First-principles data

Crystal & Symmetry & experiment & Functional & Remark & Result \\
\hline
Cr$_2$Ru$_5$V & Fmm2 & - & r2SCAN & - & bulk elastic modulus 252 GPa \\
K$_2$O$_3$Te & P$\bar{3}$ & volume 20.11 Å³/atom (diffraction) & r2SCAN & - & cell volume per atom 20 Å3/atom \\
BaF$_3$Rb & R3c & - & LAK & - & calculated smallest direct gap 5.939 eV \\
Hf$_5$N$_6$Sc & C2/m & - & r2SCAN & metallic, and in good metals electrons carry most of the heat & electronic thermal conductivity κ$_e$ at 300 K estimated using the Wiedemann-Franz law 46 W/mK; bulk-to-shear modulus ratio 1.57; speed of longitudinal sound waves 6.40 km/s; shear wave velocity 3.76 km/s; average elastic wave velocity v$_m$ 4.16 km/s; Debye temperature T$_D$ 549 K; lower limit of lattice thermal conductivity 1.5 W/mK \\